[r2SCAN+rVV10] CuZn2AlTe4 [#121]: mean force-constant self-term for Cu = 68 N/m, mean force-constant self-term for Zn = 88 N/m, mean force-constant self-term for Al = 138 N/m, mean force-constant self-term for Te = 131 N/m
[r2SCAN+rVV10] VF5 [#62]: theoretical density = 3.12 g/cm^3
[r2SCANh] YNbAl4 [F-43m]: mean atomic volume = 18 Å³/atom
[r2SCAN meta-GGA] Ti3CoN [#63]: titanium 3d occupation number per atom = 2.8, centroid of the occupied Ti 3d PDOS (E_F = 0) = -2.05 eV, cobalt 3d occupation number per atom = 7.8, centroid of the occupied Co 3d PDOS (E_F = 0) = -2.20 eV, nitrogen 2p occupation number per atom = 4.2, centroid of the occupied N 2p PDOS (E_F = 0) = -5.16 eV
[r2SCAN+rVV10] BN4S4F3 [#14]: theoretical density = 2.27 g/cm^3, energy relative to competing phases = 334 meV atom⁻¹, crystal binding energy relative to isolated atoms = 4.06 eV atom⁻¹
[r2SCAN meta-GGA] Ba2PbF8 [#8]: calculated E_g (direct) = 3.07 eV, calculated band gap with SOC = 3.08 eV
[r2SCAN meta-GGA] HfNb3Fe8 [#156]: normalized volume derivative of the magnetic moment, (V/M)(dM/dV) = 1.23, bulk modulus = 166 GPa
[r2SCAN meta-GGA] A15 Fe [#223] (remark: metallic, and in good metals electrons carry most of the heat): PBEsol Wiedemann-Franz electronic thermal conductivity κ_el at 300 K = 24 W/(m K), Pugh's ductility index (B/G) = 2.32, longitudinal elastic wave velocity (v_l) = 5.83 km/s, sound velocity v_T (shear mode) = 3.05 km/s, average sound velocity = 3.41 km/s, Debye temperature T_D = 444 K, minimal lattice thermal conductivity (k_min) = 1.3 W/(m K) [lab value: Fe (Im-3m): longitudinal speed of sound 5.85 km/s (polycrystal, 293 K), transverse speed of sound 3240 m/s (298 K, Armco iron), mean speed of sound 3.488 km/s (Debye velocity from nuclear resonant inelastic x-ray scattering); Fe (phase not stated): Debye temperature 453 K (32 to 95 K, calorimetric, heat capacity Debye fit)]